Calculated properties

[r2SCAN meta-GGA] Fe2 Mn1 Sb1 in Fm-3m, #225: electrons per atom (filled shells, Sb 5p) = 3.8, band centre from the Fermi level (filled shells, Sb 5p) = -5.08 eV
[HSE06+SOC] La2CuAlS5 in Cmc21: undoped carriers of each sign (900 K) = 7.5e+14 per cm³
[HSE06 hybrid DFT] O5 Sr2 W1 in C2/c, #15, ε_biax = -2.4% in the (001) plane: calculated band gap = 3.95 eV [observed: unstrained O5 Sr2 W1 (Pna21): band gap = 4.0 eV (powder, UV-vis diffuse reflectance)]
[r2SCAN+rVV10] Mg1 Se2 Zn1(100) in Pmn2_1, #31, outermost layer Mg1 Se2 Zn1, subsurface Mg1 Se2 Zn1: surface energy = 0.53 J/m²
[HSE06 with r2SCAN's spin-orbit shift] MoO3/BiOBr van der Waals heterostructure: calculated lower sheet's gap = 3.08 eV, calculated upper sheet's gap = 3.04 eV
[HSE06+D3] green phase BaYb2CuO5: lattice constant a = 11.924 Å, lattice constant b = 5.551 Å, lattice constant c = 6.980 Å [observed: a = 12.065, b = 5.615, c = 7.057 Å (diffraction, on the paper's own axes)]
[r2SCAN meta-GGA] Ca3(BO3)P in P63/mmc: mean Bader charge (Ca) = 1.53 e, mean Bader charge (B) = 2.41 e, mean Bader charge (P) = -2.13 e, mean Bader charge (O) = -1.62 e
[r2SCAN meta-GGA] As1 Pt8 Y2 in Amm2, #38: elastic constant (C11) = 294 GPa, elastic constant (C12) = 119 GPa, elastic constant (C13) = 133 GPa, elastic constant (C22) = 225 GPa, elastic constant (C23) = 133 GPa, elastic constant (C33) = 224 GPa
[r2SCAN meta-GGA] Ag1 Ca1 Rh1 in Imma, #74: reflectance (450 nm) = 56 %, reflectance (550 nm) = 56 %, reflectance (633 nm) = 59 %, reflectance (650 nm) = 60 %
[r2SCAN meta-GGA] cubic Laves phase ScNi2, 10 GPa: lattice constant a = 6.725 Å, density = 7.090 g/cm³, mean distance to the nearest neighbour = 2.514 Å, shortest distance from Ni to its first shell of neighbours = 2.378 Å, longest distance from Ni to its first shell of neighbours = 2.378 Å, change in volume = -5.580 % [observed: ScNi2 (Fd-3m) at ambient pressure: a = 6.926 Å (diffraction)]
[r2SCAN meta-GGA] Nb2 O3 in R-3, #148, 600 K: lattice thermal conductivity within one 100 nm grain (a) = 3.6 W/(m K), lattice thermal conductivity within one 100 nm grain (b) = 3.6 W/(m K), lattice thermal conductivity within one 100 nm grain (c) = 4.1 W/(m K)
[r2SCAN+SOC] Pt1 Se2 in R-3m, #166, electron carriers (remark: The undoped crystal's own electrons and holes change the coefficient by 10 μV/K or more up to 10¹⁸ per cm³ at 300 K, up to 10²⁰ at 600 K and up to 10²⁰ at 900 K, and the second set's often at heavier doping and lower temperature too. Those values hang on the gap, and on giving electrons and holes the same relaxation time. r2SCAN usually makes a gap too narrow. HSE06 gives these bands a gap of 0.46 eV): highest power factor over relaxation time (300 K) = 31 ×10¹⁰ W/(m K² s), highest power factor over relaxation time (600 K) = 84 ×10¹⁰ W/(m K² s), highest power factor over relaxation time (900 K) = 130 ×10¹⁰ W/(m K² s)